Calculated properties

Formula	Symmetry	System	Method	Remark	Result	measured
Ba$_5$Nb$_2$O$_{10}$ (110) surface	Cmc2$_1$, orthorhombic	terminated by half a layer of Ba$_4$O$_2$, with O beneath	r2SCAN	-	surface energy 0.70 J/m²	-
titanium trialuminide (TiAl$_3$)	P6$_3$/mmc, hexagonal	neutral missing aluminum atom (v$_\text{Al}$), supercell of 48 atoms	HSE06	-	density of states within about 0.4 eV of the Fermi energy 0.360 states/eV per atom	-
ilmenite-type lithium niobate	-	+0.5% (0001) biaxial strain	PBEsol	-	average volume per atom 11.1 A^3/atom	unstrained LiNbO3 (R-3): volume = 11.26 Å³/atom (diffraction)
BaPdCuSi2	I-4m2	-	r2SCAN	metallic, and in good metals electrons carry most of the heat	Pugh's ratio B/G 2.23; longitudinal speed of sound 4.16 km s⁻¹; speed of sound (transverse waves) 2.21 km s⁻¹; Debye sound velocity v$_D$ 2.46 km s⁻¹; θ$_D$ 273 K; lower limit of lattice thermal conductivity 0.66 W/m-K	-
lithium lanthanum tungstate (LiLaW$_2$O$_8$)	P$\bar{1}$, triclinic	-	HSE06	-	calculated E$_{gap}$ 5.06 eV	-
YScAg2Sn2	P3m1	(10-12) surface, ending in half a plane of Ag over Sn	r2SCAN	-	mean specific surface energy 1.13 J/m²; average isotropic surface stress (positive = tensile) 1.0 N/m	-
spinel MnFe2O4	Fd-3m	-	r2SCAN+U	-	average Mn Bader charge 1.53 e; average Fe Bader charge 1.89 e; average O Bader charge -1.33 e	-
VCrIr$_3$Mn$_3$	P$\bar{6}$m2, hexagonal	ε_[11$\bar{2}$0] = -2%, uniaxial	PBEsol	-	softest optical mode frequency at q = 0 (negative if unstable) 100.7 cm⁻¹	-